crystal, symmetry, system, theory, result, experimental value
scandium indium nitride (ScInN2), P-4m2, -, MACE-MPA-0 (machine-learned potential), lowest zone-centre optic mode frequency (negative when imaginary) 148.3 cm-1, -
PdGe, Pm-3m, "wavelength: 800, thickness: 10", "PBEsol, from the optical spectrum", Drude plasma energy ħω_p 7.85 eV, -
δ-hafnium nitride, -, -, LDA, cell volume per atom 11.1 Å³ per atom, volume 11.53 Å³/atom (diffraction)
SrCd2Sb2, P-3m1, -, GGA-PBEsol, B0 43 GPa, -
InAl2P2As, I-4m2, -, GFN1-xTB (tight binding), lowest zone-centre optic mode frequency (negative when imaginary) 58.74 cm-1, -
Ti2TaRe intermetallic, I4/mmm, -, r²SCAN, ρ 11.74 g/cm^3; cohesive energy per atom 6.46 eV/atom; DOS at the Fermi level 0.81 per eV per atom, -
TiRuAl2 intermetallic, F-43m, -, SevenNet-0 (machine-learned potential), lowest zone-centre optic mode frequency (negative when imaginary) -25.56 cm-1, -
Cs4Au2(CN)Cl, R3m, -, r²SCAN+rVV10, shear modulus of elasticity 8 GPa; Young's modulus E 20 GPa, -
BaRh intermetallic, P6_3/mmc, -, r²SCAN, heat of formation -0.21 eV/atom, -
NaHg2TaF8, P2/m, -, HSE, theoretical band-gap energy 4.79 eV, -
Hg center in GaN, -, -, VASP (PBE), energy of the defect level above the VB edge 0.5736 eV; hole capture barrier height 0.457 eV; radiative electron-capture coefficient Cn 1.23 10⁻¹³ cm³/s, -
GeBi2Te4, R-3m, "two-dimensional structure, thickness 1 layer", rev-vdW-DF2, heat of formation -0.14 eV/atom, -
sodium magnesium hafnium hydride (NaMgHfH5), R3m, -, r²SCAN, theoretical band-gap energy 0.00 eV, -
SrLaMnFeO6, R3, transition: Curie, "r²SCAN+U fit to orders, Monte Carlo", TC (energy-mapping method) 158 K, -
AlB3N4, P-43m, -, PBEsol on HSE06 bands+SOC, mean mobility of electrons over crystal directions at 300 K 744.8 cm2/V·s; direction-averaged hole drift mobility at 300 K 143.5 cm2/V·s, -
lithium barium lead fluoride (Li2BaPbF6), Fm-3m, -, HSE, theoretical direct gap Eg^dir 6.64 eV; theoretical band gap including spin-orbit coupling 5.79 eV; ρ 6.40 g/cm^3; energy relative to competing phases 40 meV atom⁻¹, -
rubidium protactinium tungsten oxide (Rb2PaWO6), I4/mmm, -, r²SCAN+U, energy of the lowest non-ferromagnetic order relative to the ferromagnetic state -23.7 meV per magnetic atom, -
potassium zinc beryllium oxide (K2Zn2BeO4), Cc, -, r²SCAN, cell volume per atom 12.9 Å³ per atom, -
LiMgPtAl intermetallic, F-43m, -, PBEsol with the coupling to phonons, Sommerfeld coefficient 4.00 mJ/(mol K²), -
Ba2NiAsO6, R-3m, -, r²SCAN+U, largest atomic magnetic moment 1.74 μB; Js 0.00 T; energy of the lowest non-ferromagnetic order relative to the ferromagnetic state -7.6 meV per magnetic atom, -
BiPdNbO5, Pm, -, HSE, theoretical direct gap Eg^dir 2.74 eV, -
KNaAs2H4, C2, -, DD-r²SCANH with spin-orbit coupling, theoretical band-gap energy 4.07 eV, -
TiSiC2, P-4m2, "(110) biaxial strain, ε = -2%", rSCAN, theoretical smallest valence-to-conduction band gap at the same k-point 0.913 eV, -
Sc2UO5F2, P4/mmm, -, r²SCAN, ρ 4.67 g/cm^3; energy relative to competing phases 235 meV atom⁻¹; cohesive energy per atom 6.45 eV/atom, -